r2SCAN with HSE06 band edges gives the N_O defect in dirhodium trioxide (Rh₂O₃) [Pbcn] (Wyckoff 8d, x = 0.15, y = 0.11, z = 0.39, optimal growth conditions for forming this defect) a formation energy for EF in the middle of the band gap of 1.78 eV.
hybrid DFT (HSE06) gives KLaSn₂O₆ [P4/mmm] a calculated smallest direct gap of 3.739 eV.
r2SCAN+rVV10 predicts that the Cd(0001)–LiYF₄(101) interface (remark: this method failed a lab check: a work of adhesion's change between two substrates) has a separation work of 0.32 J/m2, a work of adhesion (capped at twice the metal surface energy) of 0.32 J/m2 and a contact angle (CA) of 108 °.
DFT (r2SCAN) predicts that chlorine trifluoride (ClF₃) [Pnma] has a heat of formation of -0.67 eV/atom.
r2SCAN+U shifted to the HSE06 gap gives NbVO₄ [P2/c] an energy at which direct absorption first reaches 1 per micrometre of 2.95 eV, a calculated blueshift of the absorption onset from the bandgap of 0.11 eV, an energy at which direct absorption first reaches 10 per micrometre of 3.20 eV, a direct-transition absorption coefficient α(589 nm) of 0.00 per μm and a photovoltaic efficiency limit of a 0.5 μm film from direct optical transitions of 5.1 %.
r2SCAN+U predicts that a randomly substituted solid solution of YVₓCr₁₋ₓO₃ (x = 0.25) [Pnma] has a heat of formation of -3.24 eV/atom.
AM05 gives RbPtO6Cl [P312] (+0.5% uniaxial strain along [0001]) a calculated Eg of 1.68 eV.
Experimentally, Ba2GdNbO6 (I4/m) has a volume of 15.33 Å³/atom (diffraction). DFT (r2SCAN) predicts that barium gadolinium niobate double perovskite [I4/m] has a V/N of 15.4 Å³ per atom.
DFT (LDA) gives β-RbCuC₂ a heat of formation of 0.45 eV/atom.
r2SCAN, with independent particles predicts that HfNb₂C₂ [Immm] has an imaginary part of the film's refractive index at 248 nm of 2.49 and a Re(ñ) of the film at 248 nm of 2.48.
hybrid DFT (HSE06) gives Fr₂UTe₄ [I4/mmm] a calculated single-spin-channel band gap of 1.69 eV.
hybrid DFT (HSE06) gives Sr₃AgBiO₆ [R-3c] a high-frequency dielectric constant of 3.86, a refractive index of 1.97, a birefringence of 0.084, an optical reflectivity at photon energies below Eg of 0.106 and an electronic polarisability of 19.9 Å³ per formula unit.
r2SCAN+U predicts that K₃CuZn₂F₉ [C2/m] has a V/N of 13.2 Å³ per atom.
r2SCAN+D3(BJ) gives ReTiMoS₆ [P3m1] a min. optical phonon freq. at Γ (imag. as negative) of 26.73 cm⁻¹.
mBEEF predicts that MgPt₅ [Cmmm] has a density of states within about 0.2 eV of the Fermi energy of 0.746 states/eV per atom.
a learned potential gives a-Si₀.₅₃Ta₀.₄₁Ti₀.₀₆O₁.₉₂N₀.₁₉ a specific mass of 4.310 g/cc, a number density n of 64.422 atoms/nm³ and a mean coordination of the cations of 4.511.
DFT (r2SCAN) predicts that CsSi(P₂O₇)F [P2₁] has a C11 of 152 GPa, a C12 of 27.5 GPa, a C13 of 18.1 GPa, a C22 of 56.7 GPa, a C23 of 26.9 GPa and a C33 of 49.3 GPa.
DFT (r2SCAN) predicts that the (112) surface of ordered In₀.₅Al₀.₅P [P-4m2] (outermost layer P, subsurface InAl) has a surface LUMO depth below the bulk conduction band minimum of 0.36 eV and a directionally averaged tensile surface stress of 0.5 N/m.
r2SCAN+rVV10 predicts that RbK₂Sn₂Cl₇ [Imm2] has an E_above_hull of 64 meV atom⁻¹, a crystal binding energy relative to isolated atoms of 3.28 eV/atom, a volumetric mass density of 2.70 g/cc and a SOC-corrected formation energy of -1.714 eV/atom.
r2SCAN + SOC predicts that electrons in CdGeO3 ilmenite [R-3] has a maximum power factor divided by relaxation time at 300 K of 2.0 ×10¹⁰ W/(m K² s), a maximum power factor divided by relaxation time at 600 K of 5.4 ×10¹⁰ W/(m K² s) and a maximum power factor divided by relaxation time at 900 K of 9.8 ×10¹⁰ W/(m K² s).
DFT (r2SCAN) gives MgAg₄Ga₂ [Fddd] a perceptual lightness L* of 89, a CIELAB a* (+ red, − green) of -1, a yellowness (b*) of 1 and a CIELAB chroma C* of 1.
hybrid DFT (HSE06) gives the N_Se defect in ordered AgIn₀.₅Al₀.₅Se₂ [I-4] an acceptor level (0/1−) above Ev of 0.27 eV and an acceptor level (0/1−) below Ec of 1.33 eV.
DFT (r2SCAN) predicts that La₃Ni₂Si₂ [Immm] has a C11 of 115 GPa, a C12 of 40.7 GPa, a C13 of 49.3 GPa, a C22 of 119 GPa, a C23 of 55.9 GPa and a C33 of 96.9 GPa.
r2SCAN+rVV10 gives Tl₄CeU₃S₁₂ [Im-3m] a mean Bader charge on thallium atoms of 0.72 e, a mean Bader charge on cerium atoms of 1.95 e, a mean Bader charge on uranium atoms of 2.17 e and a mean Bader charge on sulfur atoms of -0.95 e.